FeAs2(010) deposited on GeS(100) | r²SCAN+rVV10 with HSE06 band edges | valence band offset ΔE_v (positive if lower in the substrate): -0.380 eV | conduction band offset ΔE_c (positive if lower in the substrate): -0.745 eV
Pa2Rb2Te5 [Cmce] | r²SCAN+rVV10 | volume magnetization μ_0M: 0.073 T
Pt6Rh2V [C2/m] | r2SCAN meta-GGA | single-crystal elastic constant C44: 134 GPa | single-crystal elastic constant C55: 95.4 GPa | single-crystal elastic constant C66: 142 GPa | single-crystal elastic constant C15: 22.0 GPa | single-crystal elastic constant C25: -1.0 GPa | single-crystal elastic constant C35: -15.6 GPa
HfNb8WC8H2 [Cm] | r2SCAN meta-GGA | shear modulus G: 174 GPa | elastic modulus (E): 428 GPa
BaBr6Cs2Tl [P21/c] | r²SCAN+rVV10 | formation energy relative to the convex hull: 97 meV per atom | cohesive energy: 3.24 eV/atom | volumetric mass density: 4.46 g cm⁻³ | formation enthalpy with spin-orbit coupling: -1.721 eV/atom
AlCu [Cm] | r²SCAN+SOC | volume: 13.1 Å3/atom [lab value: AlCu (C2/m): volume = 14.03 Å³/atom (diffraction)]
F2KLi [C2/c] | HSE06 hybrid DFT | theoretical minimum vertical gap between the valence and conduction bands: 8.68 eV
GaPtRh [Pnma] | r2SCAN meta-GGA | N(E_F) with SOC: 0.61 per eV per atom
BiO4Ru [Pbcn] | r2SCAN meta-GGA | net magnetization: 0.00 μB/atom
KSrBr3 [Cmcm], (110) surface, 12.6 Å film | HSE06 hybrid DFT | surface energy per unit area: 0.26 J/m^2
BiAsSe [C2/m], at 2 GPa | rVV10 | softest optical mode frequency at q = 0 (negative if unstable): -43.79 1/cm
danburite (B2CaO8Si2), neutral O vacancy defect (VO), Wyckoff 4c, x = 0.49, y = 0.25, z = 0.84, oxygen-rich | r2SCAN meta-GGA | ΔE_f without atomic relaxation: 6.62 eV | total moment difference (final − initial): 0.0 μB
AgAl2CuO4 [P-6m2], holes | r²SCAN with spin–orbit coupling (remark: The undoped crystal's own electrons and holes change the coefficient by 10 μV/K or more up to 10¹⁸ per cm³ at 900 K, and the second set's often at heavier doping and lower temperature too. Those values hang on the gap, and on giving electrons and holes the same relaxation time. r2SCAN usually makes a gap too narrow. HSE06 gives these bands a gap of 2.34 eV) | thermoelectric power (TEP) at 600 K with doping of 1e+18 per cubic centimetre: 836 μV/K | thermoelectric power (TEP) at 600 K with doping of 1e+19 per cubic centimetre: 638 μV/K | thermoelectric power (TEP) at 600 K with doping of 1e+20 per cubic centimetre: 438 μV/K | thermoelectric power (TEP) at 600 K with doping of 1e+21 per cubic centimetre: 234 μV/K
a-Al18Ni54Pt28 | r2SCAN meta-GGA (remark: a learned potential made the glass; some cells are partly ordered; this method failed its lab check) | thermal conductivity at 600 K: 16.7 W/m·K
rock-salt EuTe [Fm-3m] | PET-OMat, harmonic, on a structure that the potential relaxed and DFT didn't | long-wavelength transverse optical (TO) phonon frequency: 106 1/cm [lab value: zone-centre TO phonon = 111.7 cm⁻¹ (2 K, IR measurements)]
CNbTa [C2/m] | r2SCAN meta-GGA | N(E_F) with SOC: 0.22 per eV per atom | binding energy per atom relative to free atoms (SOC included): 7.81 eV/atom
Ba2Cu2PuS5 [C2/m] | r2SCAN meta-GGA | formation energy relative to the convex hull: 0.0 meV per atom | cohesive energy: 4.69 eV/atom | volumetric mass density: 5.75 g cm⁻³ | formation enthalpy with spin-orbit coupling: -1.710 eV/atom
defect chalcopyrite CdGa2S4 [I-4] | r2SCAN meta-GGA | volumetric mass density: 3.95 g cm⁻³ | ΔE vs. competing phases: -30 meV per atom | cohesive energy: 3.50 eV/atom [lab value: density = 4.03 g/cm³ (defect chalcopyrite)]
CaS2C2O6F6 [R-3], sheet, 2 layers | SevenNet-0+D3(BJ) (machine-learned potential) | cleaving energy: 0.14 J/m^2
amorphous SiO2, Cr on Si's site, mean over sites | HSE06 hybrid DFT (remark: this method failed its lab check; a learned potential made the glass; HSE06 spreads holes too much in silica; often metastable) | trap level E_t − E_v (+/2+): -0.45 eV | trap depth E_c − E_t (+/2+): 7.95 eV
Lu2NbO8Ta [P2] | r2SCAN meta-GGA | length of lattice vector a: 5.065 Å | lattice constant b: 5.384 Å | c-axis length: 5.254 Å | volumetric mass density: 8.759 g cm⁻³ | mean nearest-neighbour (NN) spacing: 1.967 Å | β (conventional cell): 95.87 °
Ba6O18PtTi5 [P3m1] | r2SCAN meta-GGA | theoretical band-gap energy: 2.33 eV
La2Mg4NiPd [Amm2] | r2SCAN meta-GGA | mean Bader charge on lanthanum atoms: 1.09 e | mean Bader charge on magnesium atoms: 0.93 e | mean Bader charge on nickel atoms: -2.93 e | mean Bader charge on palladium atoms: -2.99 e
Co2NbO9Sr3 [C2] | r²SCAN+U | single-crystal elastic constant C46: -16.7 GPa